Simulation summary

formula, space group, case, method, result, observed
cubic aluminum phosphide, -, -, PET-OMAD-S (machine-learned potential), arithmetic mean of the Voigt and Reuss shear moduli 42.90 GPa; Hill Young's modulus EH 109.7 GPa; single-crystal elastic constant C11 121.2 GPa; single-crystal elastic constant C12 63.56 GPa; single-crystal elastic constant C44 56.00 GPa; Poisson's ratio (Hill) 0.279, -
B2 ruthenium aluminide, "Pm-3m, #221", under 3 GPa pressure, PET-OMAD-S (machine-learned potential), arithmetic mean of the Voigt and Reuss shear moduli 103.5 GPa; Hill Young's modulus EH 268.0 GPa; single-crystal elastic constant C11 316.8 GPa; single-crystal elastic constant C12 168.2 GPa; single-crystal elastic constant C44 129.2 GPa; Poisson's ratio (Hill) 0.295, "RuAl (Pm-3m) at ambient pressure: shear modulus = 106 GPa (polycrystal, experimental column of Table 8), Poisson's ratio = 0.28 (polycrystal, experimental column of Table 8); RuAl (B2, Pm-3m) at ambient pressure: Young's modulus = 267 GPa"
α-strontium, -, -, PET-OMAD-S (machine-learned potential), arithmetic mean of the Voigt and Reuss shear moduli 6.41 GPa; Hill Young's modulus EH 16.25 GPa; single-crystal elastic constant C11 14.97 GPa; single-crystal elastic constant C12 9.98 GPa; single-crystal elastic constant C44 11.80 GPa; Poisson's ratio (Hill) 0.267, "shear modulus = 6.2 GPa (α (fcc)), Young's modulus = 16 GPa (fcc), C11 = 14.7 GPa (single crystal, 298 K), C12 = 12.04 GPa (from measured phonon spectra), C44 = 9.9 GPa (from measured phonon spectra), Poisson's ratio = 0.284"
trigonal SrGaSiH, "P3m1, #156", -, PET-OMAD-S (machine-learned potential), arithmetic mean of the Voigt and Reuss shear moduli 38.80 GPa; Hill Young's modulus EH 93.27 GPa; single-crystal elastic constant C11 132.9 GPa; single-crystal elastic constant C12 35.95 GPa; single-crystal elastic constant C13 26.06 GPa; single-crystal elastic constant C33 62.06 GPa, -
ZB gallium arsenide, -, -1.5% (001) biaxial strain, GGA-PBEsol, arithmetic mean of the Voigt and Reuss shear moduli 43.45 GPa; Hill Young's modulus EH 109.3 GPa; E_strain 4.058 meV per atom; mean in-plane normal stress in the tension-positive convention -1.792 GPa; Poisson's ratio (Hill) 0.258, "unstrained GaAs (F-43m): shear modulus = 46.6 GPa, Young's modulus = 116 GPa, Poisson's ratio = 0.24"
trigonal silver aluminum sulfide, "P3m1, #156", -0.75% uniaxial deformation along [0001], GGA-PBEsol, arithmetic mean of the Voigt and Reuss shear moduli 34.12 GPa; Hill Young's modulus EH 90.86 GPa; single-crystal elastic constant C11 134.1 GPa; single-crystal elastic constant C12 53.99 GPa; single-crystal elastic constant C13 62.11 GPa, -
antifluorite rubidium sulfide, -, +2.25% uniaxial deformation along [001], GGA-PBEsol, arithmetic mean of the Voigt and Reuss shear moduli 8.01 GPa; Hill Young's modulus EH 20.83 GPa; E_strain 0.989 meV per atom; stress along the uniaxial loading direction (positive for tension) 0.586 GPa; Poisson's ratio (Hill) 0.301, -
TiMo2, I4/mmm, -, EAM (force field), arithmetic mean of the Voigt and Reuss shear moduli 96.13 GPa; Hill Young's modulus EH 248.8 GPa; single-crystal elastic constant C11 329.6 GPa; single-crystal elastic constant C12 146.4 GPa; single-crystal elastic constant C13 144.0 GPa; single-crystal elastic constant C33 289.4 GPa, -